{"compound": "SrPd₄Sn₂", "space_group": "P4₂/mnm", "method": "r²SCAN", "states at the Fermi level per eV per atom of its element (Sr 4d)": 0.55, "states at the Fermi level per eV per atom of its element (Pd 4d)": 0.36, "states at the Fermi level per eV per atom of its element (Sn 5s)": 0.071, "states at the Fermi level per eV per atom of its element (Sn 5p)": 0.71}
{"compound": "RbIO3", "space_group": "R3m", "method": "GW (G0W0@r2SCAN)", "calculated band gap [eV]": 5.12, "observed": "band gap = 4.0 eV (powder)"}
{"compound": "Ta6As5P", "space_group": "P-62m", "method": "PBEsol", "lowest optical phonon at the zone centre (negative if imaginary) [cm⁻¹]": 111.1}
{"compound": "VFe₃", "space_group": "Pm3̄m", "system": "+0.5% uniaxial strain along [111]", "method": "SCAN", "remark": "doubtful", "volume [Å³/atom]": 11.8}